DFT results

H2B4O7 (P21); DFT-r2SCAN; crystal density 2.86 g/cm³; atomisation energy per atom 5.96 eV/atom
PtSiSe2TeS (No. 8), two-dimensional (2D) nanosheet, number of layers: 2; MACE-MPA-0+D3(BJ) (machine-learned potential); cleavage energy Ecl 0.5 J/m^2
Na4Ba2O (No. 164); r²SCAN+rVV10; theoretical band gap Eg 0.0 eV
Sr2ZrCl8 (No. 15); r²SCAN+rVV10; formation energy from the elements -2.5 eV/atom
Lu2CdTe4 (Fd-3m); DFT-r2SCAN; high-frequency dielectric constant 8.27
hcp elemental magnesium (No. 194), under 0.5 GPa; DFT (LDA); lowest zone-centre optic mode frequency (negative when imaginary) 133.0 1/cm
TiW4As4 (No. 87); DFT-r2SCAN; volume 17 A^3/atom
Li3SmSb2 (No. 164); DFT-r2SCAN (remark: 4f moments left out); net magnetic moment μ 0.0 μB per atom
Mn2F3 (No. 164); r²SCAN+U; maximum local moment m_max 4.28 Bohr magnetons; μ0M 0.00 T; min(E_non-FM) − EFM -33 meV per magnetic atom
Na5LiBi2 (No. 166); r²SCAN+rVV10; net magnetic moment μ 0.0 μB per atom
iodine dioxide fluoride (No. 5); DFT-r2SCAN (remark: without LO-TO splitting); highest optical phonon frequency at Γ 879 1/cm
Chevrel-phase GdMo6Se8; DFT-r2SCAN; crystal density 7.29 g/cm³; energy relative to competing phases 2 meV atom⁻¹; atomisation energy per atom 4.71 eV/atom; N(EF) 0.54 per eV per atom
La2IrAu (No. 225); r²SCAN+rVV10; crystal density 11.37 g/cm³; energy relative to competing phases 71 meV atom⁻¹; atomisation energy per atom 5.70 eV/atom; N(EF) 0.67 per eV per atom
MnP-type zirconium monotelluride; PBEsol with the coupling to phonons; Sommerfeld coefficient 2.67 mJ/(mol K²)
Sr2Co2O5 (Pbam); r²SCAN+U; net magnetic moment μ 0.0 μB per atom
Cs2FeF5 (P4/mmm); r²SCAN+U; crystal density 3.94 g/cm³; energy relative to competing phases -10 meV atom⁻¹
anti-CdI2-type ditantalum carbide, under 3 GPa; PET-OMAD-S (machine-learned potential); volume 13 A^3/atom; vs measured: Ta2C (P-3m1) at ambient pressure: volume = 13.77 Å³/atom (293 K, diffraction)
Ba2P2S6 (P21/c); DFT-HSE06; theoretical direct band gap 4.30 eV; vs measured: band gap = 4.3 eV (powder, 295 K, UV-vis diffuse reflectance)
lithium aluminum tetrafluoride (No. 14); r²SCAN+rVV10; static dielectric constant κ 6
Sr3Nb2O8 (No. 166); DFT-r2SCAN; net magnetic moment μ 0.0 μB per atom
Ag2IrNbS4 (No. 160); r²SCAN+rVV10; VB1–VB2 splitting at the VBM 1.03 eV; minimum interband spacing to the next-higher band over near-edge electron states 1.07 eV; smallest energy separation to the next band among states near the valence band maximum 0.87 eV; average effective mass of the heavier carrier 0.62 m_e; contrast in directionality between electrons and holes 17.8
sphalerite zinc monoselenide, -1.6% [001] uniaxial strain; PET-OMat-S (machine-learned potential); volume 24 A^3/atom; vs measured: unstrained ZnSe (F-43m): volume = 22.76 Å³/atom (diffraction)
GdBiF6 (No. 26); DFT-r2SCAN; formation energy from the elements -3.5 eV/atom
c-boron monophosphide, under 6 GPa; PET-MAD-S 1.6 (machine-learned potential); κl,avg (300 K) 536.3 W m⁻¹ K⁻¹; average κL at 300 K (isotopically pure) 596.4 W m⁻¹ K⁻¹; vs measured: BP (zincblende, F-43m) at ambient pressure: thermal conductivity = 4.6 W/(cm K)